Computed values

At the HISS level, a (001) slab of orthorhombic TaRh2 (Cmcm) (9.7 Å thick film) (remark: doubtful: it includes the strain energy of another functional's geometry) shows a surface energy of 2.78 J/m².
At the DFT-PBEsol level, orthorhombic Fe3Co3PdNi5 (Pmm2) shows a longest distance from Co to its first shell of neighbours of 2.573 Å.
At the DFT-r2SCAN level, monoclinic Zn2ZrF8 (C2/m) (300 K) shows a frequency below which heat is carried (50%) of 52 cm-1 and a frequency below which heat is carried (90%) of 209 cm-1.
At the r²SCAN+rVV10 shifted to the HSE06 gap level, orthorhombic PbS2O3 (Pbca) shows a refractive index at 589 nm (along a) of 2.18, a refractive index at 589 nm (along b) of 2.22 and a refractive index at 589 nm (along c) of 2.12.
According to DFT-HSE06, MoZnInF6 (P312) has a largest spin moment on one atom of 2.008 μB.
At the HSE06 + SOC level, electron transport in monoclinic MgPtAu2O4 (P2/m) shows a highest power factor over relaxation time (with a coefficient of at least 100 microvolt per K, 300 K) of 9.7 ×10¹⁰ W/(m K² s).
According to DFT-r2SCAN, tetragonal SmPd2Ga2 (I4/mmm) has an electrons per atom (filled shells, Sm 5d) of 2.0, a band centre from the Fermi level (filled shells, Sm 5d) of -2.36 eV, an electrons per atom (filled shells, Pd 4d) of 9.2, a band centre from the Fermi level (filled shells, Pd 4d) of -3.46 eV, an electrons per atom (filled shells, Ga 4s) of 1.1 and a band centre from the Fermi level (filled shells, Ga 4s) of -6.96 eV.
In experiments on FeCO3 (R-3c), the bulk modulus is 117 GPa (calcite structure, powder, 300 K, high-pressure XRD). At the PBE+U, under hydrostatic pressure level, siderite (FeCO3) shows a bulk modulus of 98 GPa.
At the DFT-r2SCAN level, cubic WMnFe4 (F-43m) shows a mean Bader charge (W) of 0.21 e, a mean Bader charge (Mn) of 0.52 e and a mean Bader charge (Fe) of -0.18 e.
According to DFT-HSE06, a vacancy on the O sublattice in cubic K2AgSb3O9 (Pn-3) (12f site at (0.61, 0.25, 0.25)) (remark: further charges may be stable) has a transition level above valence band (+2/+1) of 1.64 eV, a transition level below conduction band (+2/+1) of 1.27 eV, a transition level above valence band (+1/0) of 1.76 eV and a transition level below conduction band (+1/0) of 1.16 eV.
At the DFT (LDA) level, orthorhombic TaPt (Cmcm) ((010) biaxial strain, ε = +3%) (remark: without LO-TO splitting) shows a top optical phonon of 177 cm⁻¹.
At the DFT-r2SCAN level, Zr4PdAg (P4/mmm) shows a states at the Fermi level per eV per atom of its element (Zr 4d) of 0.47, a states at the Fermi level per eV per atom of its element (Pd 4d) of 0.24 and a states at the Fermi level per eV per atom of its element (Ag 4d) of 0.030.
At the vdW-DF level, a neutral La-on-Ga antisite (4-fold site) in tetragonal La2Ir4CuGa3 (P-4m2) (30-atom host supercell, chemical potentials taken from the elemental phases) (remark: doubtful: it includes the strain energy of another functional's geometry) shows a defect formation energy of 1.41 eV.
According to DFT-HSE06, a Cl-for-O substitution next to a Zn-for-Al substitution in corundum (Al2O3) (remark: shallow levels aren't counted) has a highest stable charge of 2 e and a lowest stable charge of 0 e.
According to r²SCAN with HSE06 band edges, Nb on Sn's site in rutile SnO2 (P42/mnm) (remark: further charges may be stable) has a transition level above valence band (+1/0) of 2.58 eV and a transition level below conduction band (+1/0) of 0.26 eV.
According to r²SCAN+rVV10, Eu3O(OH)4 (P-3m1) has a mean Bader charge (Eu) of 1.58 e, a mean Bader charge (O) of -1.38 e and a mean Bader charge (H) of 0.54 e.
According to DFT-r2SCAN, Ti2CoCu (P4/mmm) has a magnetisation of 0.018 T and a spin polarisation at Fermi level of -26 %.
According to DFT-r2SCAN, hexagonal Y2PtSi3 (P6/mmm) has a states at the Fermi level of 0.36 per eV per atom.
At the PBEsol + SOC level, hexagonal BaSn3 (P63/mmc) shows a plasma energy (a) of 2.8 eV and a plasma energy (c) of 7.4 eV.
According to DFT-r2SCAN, orthorhombic Co4Ni (Immm) has a mean Bader basin volume (Co) of 10.7 Å³ and a mean Bader basin volume (Ni) of 10.9 Å³.
At the r²SCAN+U level, monoclinic TlNiSO4 (P21/m) shows an energy above hull of 172 meV/atom, a density of 5.38 g/cm³ and a formation energy with spin-orbit coupling of -1.218 eV/atom.
At the r²SCAN + SOC level, monoclinic Cu2SiS3 (remark: The undoped crystal's own electrons and holes change the coefficient by 10 μV/K or more up to 10¹⁹ per cm³ at 900 K, and the second set's often at heavier doping and lower temperature too. Those values hang on the gap, and on giving electrons and holes the same relaxation time. r2SCAN usually makes a gap too narrow. HSE06 gives these bands a gap of 1.75 eV) shows a undoped carriers of each sign (600 K) of 1.1e+16 per cm³ and a undoped carriers of each sign (900 K) of 6.1e+17 per cm³.
According to DFT-r2SCAN, orthorhombic NbSn2 (Fddd) has a resistivity at 300 K (a) of 130 μΩ cm, a resistivity at 300 K (b) of 110 μΩ cm and a resistivity at 300 K (c) of 170 μΩ cm.
At the DFT-r2SCAN level, triclinic CuMoO4 (P-1) (300 K) shows a cubic forces at classical thermal displacements percent of harmonic of 15, a four phonon percent of heat carrying phonons scattering of 18 and a tunnelling percent of conductivity of 6.